First-principles data

Formula  Symmetry  System  Theory  Result  measured
Ga2IBr  P-1  -  G₀W₀@r2SCAN (with r2SCAN's spin-orbit coupling added)  theoretical least direct gap by G0W0 with spin-orbit coupling 1.59 eV; theoretical excess of the least direct gap over the band gap by G0W0 with spin-orbit coupling 0.00 eV  -
CdCl2 (cadmium chloride)  Pnnm  -  r2SCAN+rVV10  density 4.17 g/cm³; cohesive energy 2.73 eV/atom  CdCl2 (R-3m): cohesive energy = 2.57 eV per atom (heats of formation); CdCl2 (rhombohedral, R-3m): density = 4.08 g/cm³ (298 K)
orthorhombic iron diselenide(101) slab  -  spin-paired calculation  r2SCAN+rVV10  surface ionization energy 4.99 eV  -
Al2 Se4 Sr1  I-4  -  GGA-PBE  volume 28.4 Å³/atom  -
SrB6  Pm-3m  -  GGA-PBEsol  energy of formation -0.44 eV/atom  formation enthalpy = -50.4 kcal/mol (298 K)
MgO  Fm-3m  (110) surface, 8.8 Å film  DFT-LDA  surface electron affinity 2.80 eV  MgO (Fm-3m): surface electron affinity = 1 eV
Br6 Sn1 Zn1  -  Al replacing Sn (Al_Sn) in a sheet, 1 out of 4  GGA-PBE  substitution energy -0.25 eV  -
As1 Mn1 V1  P4/nmm  -  r²SCAN  largest atomic moment 3.77 μB; magnetisation 0.00 T; size of the spin polarisation at Fermi level 0.0 %; lead of parallel spins over the best other order -203 meV per magnetic atom  -
In1 Rb1 S4 Si1  I222  -  r2SCAN+rVV10  energy of formation -1.02 eV/atom  -
3R-molybdenum disulfide  -  -  r2SCAN+D4  mean electron mass 0.71 m_e  MoS2 (P63/mmc): electron mass = 0.85 m_e (approximate, electron-doped surface layer, density of order 1e13 cm-2, ARPES)
Bi1 Sb1 Sc2  P4/mmm  -  DFT-LDA  energy of mixing from ScSb and ScBi in the Fm-3m structure 5.442 meV/atom  -
L12 Pd3Lu  -  -  r²SCAN  density of states within about 0.2 eV of the Fermi level 0.537 states/eV per atom; mean Fermi velocity 4.432 10⁵ m/s  -
ZnTe:Li (N_Li = 10^16.8 cm⁻³, T_growth = 600 °C, anion share = 0.98)  -  -  Ours   (r2SCAN)  log10 of the holes per cm³ 18.35; supersaturation -0.854 eV  -
H1 I3 Na4  Pm-3m  -  GGA-PBEsol  mean electronic relative permittivity 3.438; long-wavelength refractive index (mean over directions) 1.854; birefringence (extraordinary less ordinary index) 0.000  -
GaS (gallium(II) sulfide)  P63mc  nanosheet, layer count 3  DFT-LDA  theoretical smallest direct gap 1.994 eV  bulk GaS (P63/mmc): smallest direct gap = 2.83 eV (single crystal, 298 K, peak position, possibly excitonic, reflection peak)
N2 Nb1 V1  Pmma  (010) biaxial strain, ε = +1.5%  MACE-MPA-0 (machine-learned potential)  volume 10.0 Å³/atom  -
CdI2-type magnesium iodide  -  nanosheet, 1-layer-thick film  PBE+D3(BJ)  cleavage energy 0.22 J/m2  -
spinel zinc ferrite  -  -  harmonic phonons (r2SCAN+U, with PBEsol+U's Born charges)  lowest optical phonon at Γ (negative if imaginary) by r2SCAN+U 124 cm⁻¹; highest phonon at Γ without the LO shift by r2SCAN+U 663 cm⁻¹; lowest phonon among the waves that double the cell (negative if imaginary) by r2SCAN+U 92 cm⁻¹; most imaginary phonon (negative, or 0 if there is none) by r2SCAN+U 0 cm⁻¹; top of the phonon spectrum by r2SCAN+U 663 cm⁻¹; mean phonon frequency by r2SCAN+U 350 cm⁻¹  highest zone-centre phonon = 647 cm⁻¹ (spinel, 300 K, Raman spectroscopy)
B1 Ba2 N4 Ta1  I-4  -  r²SCAN  density 7.12 g/cm³; energy above competing phases 292 meV/atom; cohesive energy 5.71 eV/atom  -
ThHfBr8  C2  -  r2SCAN+rVV10  energy of formation -1.70 eV/atom  -
K4HfTe4  Pnma  -  HSE  theoretical band gap 3.24 eV  -
MoRuP  Pnma  -  r²SCAN  volume 13.5 Å³/atom  -
ZrNbC  R3m  -  GGA-PBEsol  energy of formation -0.57 eV/atom  -
I3 K1 Y1  P63/m  -  r2SCAN+rVV10  net moment 0.00 μB/atom  -